- ScAgCaTe3 (C2/m, No. 12): r²SCAN+rVV10 calculated least direct gap 0.47 eV, calculated band gap with spin-orbit coupling 0.20 eV
- PtFeV2 (P4/mmm, No. 123): DFT (r2SCAN) states at the Fermi level per eV per atom of its element (V 3d) 0.95, states at the Fermi level per eV per atom of its element (Fe 3d) 0.47, states at the Fermi level per eV per atom of its element (Pt 5d) 0.20
- LuO3 (Cmcm, No. 63), -1% (001) biaxial strain: DFT (r2SCAN) lowest optical phonon at the zone centre (negative if imaginary) -299.8 cm⁻¹
- InAs3O9 (Cc, No. 9): DFT (r2SCAN) elastic constant (C46) 0.3 GPa
- Pd3Te2 (Cmcm, No. 63): DFT (r2SCAN) states at the Fermi level 0.53 per eV per atom
- ZnNiMg (Imma, No. 74): DFT (r2SCAN) resistivity times mean free path along worst axis 23.0 ×10⁻¹⁶ Ω m²
- V2Cu2O7 (C2/m, No. 12): hybrid DFT (HSE06) sizes of the largest moments within atomic spheres (Cu) 0.75 μB; vs observed: V2Cu2O7 (Fdd2): ordered moment 0.84 μB (for Cu, 5 K, neutron powder diffraction)
- Al6YSr (Pmm2, No. 25): DFT (r2SCAN) shear modulus 36.1 GPa, Young's modulus 90.2 GPa, Poisson ratio 0.25, density 3.28 g/cm³, hydrostatic bulk modulus 59.4 GPa, universal anisotropy index 0.78
- PaLaSi2O8 (I-4m2, No. 119): DFT (r2SCAN) hole mass (in the ab plane) 1.5 m_e, hole mass (along c) 4.7 m_e
- FeAgOSe (P4/nmm, No. 129): DFT (r2SCAN) mean Bader basin volume (Ag) 20.0 Å³, mean Bader basin volume (Fe) 9.9 Å³, mean Bader basin volume (O) 13.2 Å³, mean Bader basin volume (Se) 24.9 Å³
- PbHf0.25Zr0.75O3 (Pbam, No. 55), disordered solid solution: hybrid DFT (HSE06) gaps to the conduction edge at other points (zone-boundary point k = (0.5, 0, 0)) 4.09 eV
- Ga3Nb2Hf3 (P63/mcm, No. 193): DFT (r2SCAN) density 10.53 g/cm³, energy above competing phases -59 meV/atom, cohesive energy 5.62 eV/atom, states at Fermi level 0.36 per eV per atom
- Ba6Ge2Bi (Immm, No. 71): DFT (r2SCAN) magnetisation 0.024 T, spin polarisation at Fermi level -54 %
- Li3CoO4 (Cmmm): LAK (remark: not the ground state; doubtful: it includes the strain energy of another functional's geometry) energy of formation -1.73 eV/atom
- CuNi4Si (C2/m, No. 12): DFT (r2SCAN) elastic constant (C44) 121 GPa, elastic constant (C55) 84.4 GPa, elastic constant (C66) 81.9 GPa, elastic constant (C15) -44.6 GPa, elastic constant (C25) -23.0 GPa, elastic constant (C35) 61.7 GPa
- AlNbTi2C2 (P3m1, No. 156): MACE-MPA-0 (machine-learned potential) lowest optical phonon at the zone centre (negative if imaginary) 60.44 cm⁻¹
- SnHf5Sb2 (I4/mcm, No. 140), 121Sb Mössbauer spectrum: DFT (r2SCAN) isomer shift against InSb (Sb) 2.47 mm/s, quadrupole coupling (Sb) -6.85 mm/s, field gradient Vzz (Sb) 15.6 ×10²¹ V/m², field gradient's asymmetry (Sb) 0.39
- amorphous Ge7S55Te38: r²SCAN+rVV10 (remark: a learned potential made the glass; its conductivities tend to be high) Cahill-Pohl minimum thermal conductivity at 300 K 0.28 W/(m K), Cahill-Pohl minimum thermal conductivity at high temperature 0.28 W/(m K), longitudinal speed of sound 2.34 km/s, transverse speed of sound 1.26 km/s
- ZrSr6O8 (Fm-3m, No. 225), Sr_i, in the growth regime where the defect forms most readily: r²SCAN with HSE06 band edges formation energy with Fermi level at valence band top (charge +2) -7.63 eV
- AgCuZnSnTe4 (Aem2): DFT (r2SCAN) calculated band gap 0.00 eV
- Fm-3m Ir(100) on P213 ZrOS(100): r²SCAN+rVV10 shortest distance across 2.06 Å, interface dipole 1.10 eV
- P63/mmc Ti2AlC(0001)/Cmcm ScSi(111) stack: r²SCAN+rVV10 work of separation 3.46 J/m², shortest distance across 2.56 Å, contact potential 0.674 eV
- MgSiO5C (Pc, No. 7): r²SCAN+rVV10 net moment 0.00 μB/atom
- Mg15Sc4Y (P4/mmm, No. 123): DFT (r2SCAN) energy of formation -0.04 eV/atom